DFT results

Compound & Symmetry & Case & Functional & Remark & Result \\
\hline
Cs4AuBr3 & Cmmm & - & r2SCAN+rVV10 & - & mean electron effective mass 0.74 m_e \\
Sc2CuSi3 & Fmmm & - & DFT (r2SCAN) & - & bulk modulus 112 GPa \\
GaSc$_2$Te & P6$_3$/mmc & - & DFT (r2SCAN) & - & formation energy -0.93 eV/atom \\
MgAs$_2$ & I4$_1$22 & - & DFT (r2SCAN) & - & hole mass (harmonic mean over directions) 0.325 m_e; highest zone-centre vibration of the computed cell 288.3 cm⁻¹ \\
TiO$_2$(B) & - & interstitial hydrogen (H$_{i}$) & r2SCAN with HSE06 band edges & further charges may be stable & unpaired electrons (charge +1) 0.00; unpaired electrons (charge 0) 1 \\
kesterite ZnAg$_2$GeS$_4$ & I-4 & pH: 7 & a Pourbaix diagram (r2SCAN, with tabulated energies of ions and oxides) & - & driving force to decompose in water at pH 7 and 1.23 V 3.91 eV per atom; share of its atoms other than O and H that dissolve or leave as gas at pH 7 and 1.23 V 100 %; volume of the solids with oxygen that it turns into at pH 7 and 1.23 V, over its own 0.0 \\
crystalline Ru$_3$Cr on top of ZrO$_2$, with 4.5 O/nm² at the interface & - & - & DFT (r2SCAN) & a learned potential made the glass & work function of the parted electrode 5.567 eV; unrelaxed work of separation 2.067 J/m² \\
Ca2GaGe & Amm2 & - & DFT (r2SCAN) & - & width of hyperbolic range 0.48 eV; mean interband ε2 from 800 to 2500 nm 7.0 \\
Ga$_5$Ru$_6$Ti & Cmmm & - & DFT (r2SCAN) & - & colour CIELAB (L*) 71; colour CIELAB (a*) -3; colour CIELAB (b*) -7; colour CIELAB (C*) 8 \\
In$_2$TeS$_4$ & I4/m & - & AFQMC & - & cohesive energy 3.284 eV/atom \\
Sn$_3$Co$_2$Se$_3$ & R-3 & - & DFT (r2SCAN) & - & elastic constant (C15) -1.0 GPa \\
CaF2-type Al$_2$Pt & - & - & DFT (r2SCAN) & - & superconducting gap 0.066 meV; London penetration depth 29 nm; coherence length 2400 nm; Sommerfeld coefficient with phonon enhancement 3.8 mJ/(K² mol of formula units); states of both spins at Fermi level 0.38 per eV per atom; plasma energy 8.2 eV \\
TaLaSi & P4/nmm & - & DFT-PBEsol & - & lowest optical phonon at the zone centre (negative if imaginary) 86.99 cm⁻¹; resistivity from phonons at 300 K (in the basal plane) 30.86 μΩ cm; resistivity from phonons at 300 K (along c) 69.16 μΩ cm; electron-phonon coupling constant λ 0.285; electrons' mean free path at 300 K 6.731 nm \\
ZnNi$_2$FeN & P4/mmm & - & DFT (r2SCAN) & - & states at the Fermi level 0.37 per eV per atom \\
AlFeTeO$_6$ & P-31c & - & r2SCAN+U & - & nearest neighbours (Al–O) 1.90 Å; nearest neighbours (Te–O) 1.92 Å; nearest neighbours (Fe–O) 2.07 Å \\
TiTaSe4 & P2/m & - & r2SCAN+D4 & - & volume 22.4 Å³/atom \\